First-principles data

Measurements on unstrained ZnS (zincblende, F-43m) find a thermal conductivity of 26.4 W/(m K) (273 K, mineral). PET-MAD-S 1.6 (machine-learned potential) gives zinc-blende ZnS (F-43m) (+3% uniaxial strain along [110]) an isotropic average of the lattice thermal conductivity tensor at 300 K of 33.07 W/(m·K) and a mean κ_lat of the monoisotopic crystal at T = 300 K of 36.51 W/(m·K).
Measurements on ZnO (P63mc) find a thermal conductivity of 60 W/(m K) (ceramic, 298 K, 0.5% porosity), a thermal conductivity of 60 W/(m K) (wurtzite, in the basal plane) and a thermal conductivity of 54 W/(m K) (single crystal, along c, 300 K). PET-OMAD-S (machine-learned potential) predicts that zincite (zinc oxide) has an isotropic average of the lattice thermal conductivity tensor at 300 K of 43.39 W/(m·K), a κ_ph(300 K) perpendicular to the c axis of 39.60 W/(m·K), a lattice thermal conductivity κ_L along c at 300 K of 50.95 W/(m·K) and a mean κ_lat of the monoisotopic crystal at T = 300 K of 48.02 W/(m·K).
PET-OMAD-S (machine-learned potential) gives Cu2SiTe3 (Cmc21) (remark: doubtful) an isotropic average of the lattice thermal conductivity tensor at 300 K of 5.093 W/(m·K) and a mean κ_lat of the monoisotopic crystal at T = 300 K of 5.203 W/(m·K).
r2SCAN predicts that LiMgVO4 (Cmcm, no. 63) has an isotropic average of the lattice thermal conductivity tensor at 300 K of 8.730 W/(m·K) and a mean κ_lat of the monoisotopic crystal at T = 300 K of 8.784 W/(m·K).
As measured, In2Te5 (C2/c) has a thermal conductivity of 0.411 W/(m K) (along c, 300 K, less the electrons' part, PPMS two-probe thermal transport) and a thermal conductivity of 0.916 W/(m K) (in the basal plane, 300 K, less the electrons' part, PPMS two-probe thermal transport). PBEsol predicts that diindium pentatelluride (I4/m, no. 87) (remark: doubtful: two programs disagree under PBEsol) has an isotropic average of the lattice thermal conductivity tensor at 300 K of 1.525 W/(m·K), a κ_ph(300 K) perpendicular to the c axis of 1.392 W/(m·K), a lattice thermal conductivity κ_L along c at 300 K of 1.790 W/(m·K) and a mean κ_lat of the monoisotopic crystal at T = 300 K of 1.539 W/(m·K).
PET-OMat-S (machine-learned potential) gives SnSi3O8 (P2/m, no. 10) an isotropic average of the lattice thermal conductivity tensor at 300 K of 23.83 W/(m·K) and a mean κ_lat of the monoisotopic crystal at T = 300 K of 24.47 W/(m·K).
PET-OMat-S (machine-learned potential) gives HfGeO4 (I41/amd) an isotropic average of the lattice thermal conductivity tensor at 300 K of 11.00 W/(m·K), a κ_ph(300 K) perpendicular to the c axis of 10.19 W/(m·K), a lattice thermal conductivity κ_L along c at 300 K of 12.63 W/(m·K) and a mean κ_lat of the monoisotopic crystal at T = 300 K of 11.09 W/(m·K).
PET-MAD-S 1.6 (machine-learned potential) predicts that GaIn2As2Sb (P3m1, no. 156) has an isotropic average of the lattice thermal conductivity tensor at 300 K of 10.39 W/(m·K), a κ_ph(300 K) perpendicular to the c axis of 10.87 W/(m·K), a lattice thermal conductivity κ_L along c at 300 K of 9.428 W/(m·K) and a mean κ_lat of the monoisotopic crystal at T = 300 K of 10.44 W/(m·K).